First-principles data

With DFT (r2SCAN), we obtain for tetragonal Cu2 Fe1 In1 Se4 [I-42m] an average phonon wavenumber of 146 cm-1, a Debye temperature from the mean phonon frequency of 279 K, a largest gap in the vibrational density of states (VDOS) of 25 cm-1, a zero-point energy correction of 27.1 meV per atom and a constant-volume specific heat capacity at 298 K of 0.310 kJ/(kg K).

Calculations on monoclinic Cd2 Na3 O6 Sb1 [C2/m] with DFT (r2SCAN) yield a mean on-site interatomic force constant (IFC) for Na of 61 N/m, a mean on-site interatomic force constant (IFC) for Cd of 154 N/m, a mean on-site interatomic force constant (IFC) for Sb of 528 N/m and a mean on-site interatomic force constant (IFC) for O of 167 N/m.

Calculations on triclinic As1 Fr1 Tl1 [P-1] with r2SCAN+rVV10 yield an average volume per atom of 38.6 Å³ per atom.

Calculations on the (010) face of orthorhombic O2 Pd1 Rb2 [Immm] (9.2 Å thin film) with hybrid DFT (HSE06) yield a theoretical Eg of 1.31 eV.

With hybrid DFT (HSE06), we obtain for O substituting for N neighboring P substituting for Si in β-Si3N4 [P6_3/m] (remark: some electrons of O_N–P_Si(-4) may be the host's own; O_N–P_Si(-4) may not be converged; shallow levels aren't counted) a lowest stable charge state of -4 e.

With DFT (r2SCAN), we obtain for orthorhombic Ga2 N4 Sr3 [Pnna] a C11 of 172 GPa, a C12 of 61.6 GPa, a C13 of 64.0 GPa, a C22 of 181 GPa, a C23 of 32.5 GPa and a C33 of 143 GPa.

With DFT (r2SCAN), we obtain for trigonal Ba1 O6 Ta1 V1 [P3] a mean Bader effective charge QB of Ba of 1.71 e, a mean Bader effective charge QB of Ta of 2.94 e, a mean Bader effective charge QB of V of 2.35 e and a mean Bader effective charge QB of O of -1.17 e.

With DFT (r2SCAN), we obtain for tetragonal La3 N3 Ni2 Si2 [I4/mmm] a mean Bader effective charge QB of La of 1.76 e, a mean Bader effective charge QB of Ni of -0.55 e, a mean Bader effective charge QB of Si of 0.88 e and a mean Bader effective charge QB of N of -1.99 e.

With DFT (r2SCAN), we obtain for IrPtZnGa [Pmmm] an Im ε_inter at ħω = 0.5 eV of 46, an Im ε_inter at ħω = 0.75 eV of 27, an Im ε_inter at ħω = 1 eV of 17, an Im ε_inter at ħω = 1.25 eV of 17, an Im ε_inter at ħω = 1.5 eV of 19 and an Im ε_inter at ħω = 2 eV of 16.

With DFT (r2SCAN), we obtain for rhombohedral Ba3 O6 Rh1 Sr1 [R-3c] an average volume per atom of 16.7 Å³ per atom.

Calculations on Sr8Mn3N9 [P21/c] with DFT (r2SCAN) yield a Néel temperature TN of 38 K, a T_ord (mean field) of 75 K, a Curie–Weiss temperature of 35 K, a bandwidth of the spin-wave dispersion of 54 meV, a speed of the fastest magnons of 6.2 km/s and a minimum spin-wave velocity of 1.5 km/s.

Calculations on defect chalcopyrite CdIn2Te4 with AM05 yield an a of 6.305 angstrom and a length of lattice vector c of 12.520 angstrom. As measured, it has a = 6.205, c = 12.401 Å (X-ray diffraction).